Computed values

lanthanum hexaboride (LaB<sub>6</sub>) in Pm-3m; vdW-DF-cx; volume 10.2 Å³ per atom [measured: volume = 10.26 Å³/atom (diffraction)]
Ga5P4Sb in R3m; DFT (r2SCAN); lowest optical phonon at the zone centre (negative if imaginary) 43.62 cm⁻¹